With rSCAN, we obtain for hexagonal diamond Si (P63/mmc) (+3% biaxial strain in the (10-10) plane) a calculated bandgap of 0.22 eV. Measurements on unstrained Si (4-layer polytype, P63/mmc) find a band gap of 1.2 eV (optical transmission). With HSE06, we obtain for trigonal B₂NP (P3m1) (at 1.5 GPa) a calculated bandgap of 1.24 eV. Calculations on rocksalt CaSe (at 6 GPa) with PBE0@PBE yield a calculated bandgap of 3.47 eV. Experiment gives CaSe (Fm-3m) at ambient pressure a band gap of 3.85 eV. With G0W0 with spin-orbit coupling, we obtain for Ac2O2Te (I4/mmm) a calculated bandgap of 3.27 eV. Calculations on ReC2 (P63/mmc) (on the lattice of ReB2) with LDA yield a calculated bandgap of 0.00 eV. With PBE, we obtain for orthorhombic RuVO₄ (Cmmm) a calculated bandgap of 0.00 eV. With PBE, we obtain for NaSbO2 (P21/c) a calculated bandgap of 3.41 eV. Calculations on the (010) surface plane of orthorhombic YZrPt₂ (Amm2) (film thickness 5.3 Å) with PBEsol yield a calculated bandgap of 0.00 eV. Calculations on antifluorite Li₂Se (Fm3̄m) with GW (G0W0 from PBEsol) yield a calculated bandgap of 4.31 eV. Calculations on tetragonal InSn₂I₅ (I4/mcm) with r²SCAN+rVV10 yield a calculated bandgap of 1.45 eV. With r²SCAN+rVV10, we obtain for monoclinic K₂P₂O₅F₂ (C2/c) a calculated bandgap of 5.97 eV. Calculations on zinc-blende GaP (F-43m) (-2.25% biaxial strain in the (001) plane, other dimensions held) with PBEsol yield a calculated bandgap of 1.26 eV. As measured, unstrained GaP (zincblende, F-43m) has a band gap of 2.3 eV (300 K). Calculations on orthorhombic ReNF (Pmn2₁) (without spin polarization) with r2SCAN yield a calculated bandgap of 0.00 eV. Calculations on zincblende AlAs (F4̄3m) (-3.6% strain applied along the [110] axis) with HSE06 yield a calculated bandgap of 1.78 eV. As measured, unstrained AlAs (F-43m) has a band gap of 2.17 eV (298 K). With r²SCAN+rVV10, we obtain for cubic BiRhTe (P2₁3) a calculated bandgap of 0.24 eV. With PBEsol+D3(BJ), we obtain for cubic AlP (F4̄3m) (keeping the AlAs lattice) a calculated bandgap of 1.60 eV. Experimentally, unstrained AlP (zincblende, F-43m) has a band gap of 2.42 eV (300 K, indirect).